Simulation summary

Formula	Symmetry	System	Theory	Result	measured
rock-salt scandium monoselenide	Fm$\bar{3}$m, #225	-	SevenNet-l3i5 (machine-learned potential)	volume 20.6 Å³/atom	volume 20.09 Å³/atom (diffraction)
lithium cobalt silicate (Li$_2$CoSiO$_4$)	Pc, #7	-	PET-OMat, quasi-harmonic to first order (on a structure that the potential relaxed and DFT didn't)	mean linear thermal expansion at 300 K by a learned potential 15.0 10⁻⁶/K; mean linear thermal expansion from 300 to 1000 K by a learned potential 18.3 10⁻⁶/K; mean Grüneisen parameter at 300 K by a learned potential 1.34	-
PbSnSe2	R-3m	-	PBEsol	formation energy -0.49 eV/atom	-
NbTaCN	Pmm2, #25	+2% uniaxial deformation along [010]	PBE	volume 11.4 Å³/atom	-
CoFe$_2$B	I$\bar{4}$, #82	-	r2SCAN	formation energy -0.14 eV/atom	-
LiGeBO$_4$	I$\bar{4}$, #82	-	HSE06	calculated band gap 6.81 eV	-
CrHfN2	R-3m	-	r2SCAN	bulk modulus 265 GPa	-
K$_2$IBr	P4/mmm, #123	-	PET-OMAD-S (machine-learned potential)	transverse speed of sound in a polycrystal 1.468 km/s; elastic Debye temperature 143.3 K	-
VBa$_2$TlO$_6$	Fm$\bar{3}$m, #225	-	r2SCAN	electron effective mass 0.33 m_e	-
Al$_4$NiPtRu$_2$	R$\bar{3}$m, #166	-	PBEsol	volume 13.1 Å³/atom	-
AuTbSi	P6$_3$/mmc, #194	-	PBE	volume 21.0 Å³/atom	-
Bi2HgO2Se2	C2/m	-	HSE06+D3	calculated least direct gap 2.45 eV; density 9.38 g/cm³; energy above competing phases 39 meV/atom	-